Formula, Space group, System, observed, Functional, Remark, Result
ordered Ta₀.₂₅Nb₀.₇₅Mo, Pmmm, uniaxially strained by -0.8% along [010], -, HSE06, -, lowest optical phonon at the zone centre (negative if imaginary) 85.82 cm⁻¹
YAg2, I4/mmm, -, formation enthalpy -79.8 kJ/mol (high-temperature direct synthesis calorimetry), "BEEF-vdW, with its ensemble's spread", -, energy of formation -0.32 eV per atom
LaRh₄Sn₆, I-42m, -, -, r²SCAN, -, "electrons per atom (filled shells, Sn 5s) 1.4; band centre from the Fermi level (filled shells, Sn 5s) -8.04 eV; electrons per atom (filled shells, Sn 5p) 2.5; band centre from the Fermi level (filled shells, Sn 5p) -3.53 eV"
Sr₈Ca₈Y₇Ru₈O₄₅(BO₃), P1, -, -, r²SCAN, -, Young's modulus 173 GPa
Ag₂CdSiSe₂S₂, Pc, -, -, PET-OMat-S (machine-learned potential), -, bulk modulus 51 GPa
ZrSnO₄, I4₁/a, hole carriers, -, HSE06 + spin-orbit coupling, -, Seebeck coefficient at 900 K (doping 1e+18 per cm³) 906 μV/K; Seebeck coefficient at 900 K (doping 1e+19 per cm³) 708 μV/K; Seebeck coefficient at 900 K (doping 1e+20 per cm³) 510 μV/K; Seebeck coefficient at 900 K (doping 1e+21 per cm³) 315 μV/K
Y₂ScInN₄, C2/m, "V_Y× (site 1 of 2), 32-atom simulation cell", -, r²SCAN, -, net spin moment of the cell 2.986 μB; largest spin moment on one atom 0.397 μB
Sr₃GeBr₂, C2/m, (1 0 -1) slab, -, r²SCAN, -, surface energy 0.39 J/m²
CuPd (110) on a BeAl₂O₄ (101) substrate, -, -, -, r²SCAN+rVV10, this method failed a lab check: a work of adhesion's change between two substrates, work of separation 1.26 J/m²; work of adhesion (at most twice the metal's surface energy) 1.26 J/m²; contact angle 111 degrees
RbSr(BH₄)₃, Pna2₁, -, -, r²SCAN, -, nearest neighbours (B–H) 1.21 Å; nearest neighbours (Sr–H) 2.51 Å; nearest neighbours (Rb–H) 2.82 Å
BaMgAg, Pnma, -, -, r²SCAN, -, quadrupole coupling size (Mg) 1.35 MHz; highest NQR line (Mg) 0.392 MHz; field gradient Vzz (Ag) 8.64 ×10²¹ V/m²; field gradient's asymmetry (Ag) 0.77
ErMg (100) [Pm-3m] on a BaZrO₃ (100) [Pm-3m] substrate, -, -, -, r²SCAN+rVV10, this method failed a lab check: work of separation, work of separation 1.80 J/m²
iron(III) tantalate, I4₁md, -, -, r²SCAN+U, -, bulk modulus 222 GPa
vanadium(III) fluoride, P2₁/c, -, -, r²SCAN + spin-orbit coupling, -, spin magnetisation 0.47 T
SrPuCl₄, C2/c, -, -, r²SCAN+U, -, net moment 1.00 μB per atom
Na2Sb2(C2O4)F6, C2/c, -, -, r²SCAN, -, "electrons per atom (filled shells, O 2p) 4.7; band centre from the valence band top (filled shells, O 2p) -3.60 eV; electrons per atom (filled shells, F 2p) 5.6; band centre from the valence band top (filled shells, F 2p) -3.93 eV"
PtNiSi2, Pm, -1.6% biaxial strain in the (001) plane, -, SevenNet-l3i5 (machine-learned potential), -, volume 13.5 Å³ per atom
ScPt (110) [Pm-3m] on a Li₃NbO₄ (110) [I-43m] substrate, -, -, -, r²SCAN+rVV10, this method failed a lab check: work of separation, work of separation 1.12 J/m²
Au₄Al, P2₁3, "V_Au×, 12b position, fractional coordinates (0.03, 0.86, 0.7), gold-rich conditions", -, r²SCAN, -, unrelaxed formation energy 0.59 eV
ZnTi2Sn2O7, C2/c, -, -, r²SCAN+rVV10, -, layer ionisation energy 6.44 eV; layer electron affinity 2.48 eV; layer thickness between outermost nuclei 5.12 Å; layer spacing in the crystal 5.05 Å; shortest contact between layers 3.00 Å
MnAs (10-10) [P6₃/mmc] on a Cu₃TaS₄ (110) [P-43m] substrate, -, -, -, r²SCAN+rVV10, -, shortest distance across 2.53 Å; interface dipole 0.39 eV
Sc₂Zr₅O₁₃, R3, -, -, r²SCAN, signs depend on the cell's orientation, piezoelectric strain coefficient (d11) 0.2 pC/N; piezoelectric strain coefficient (d14) 0.5 pC/N; piezoelectric strain coefficient (d15) 0.7 pC/N; piezoelectric strain coefficient (d22) 0.1 pC/N; piezoelectric strain coefficient (d31) -0.5 pC/N; piezoelectric strain coefficient (d33) 2.9 pC/N
Ag₂ZnGeS₄, Pmn2₁, hole carriers, -, HSE06 + spin-orbit coupling, -, Seebeck coefficient at 300 K (doping 1e+18 per cm³) 516 μV/K; Seebeck coefficient at 300 K (doping 1e+19 per cm³) 321 μV/K; Seebeck coefficient at 300 K (doping 1e+20 per cm³) 148 μV/K; Seebeck coefficient at 300 K (doping 1e+21 per cm³) 60 μV/K
C₂H₉CoNO₇P₂, P-1, -, -, HSE06, -, sizes of the largest moments within atomic spheres (Co) 2.63 μB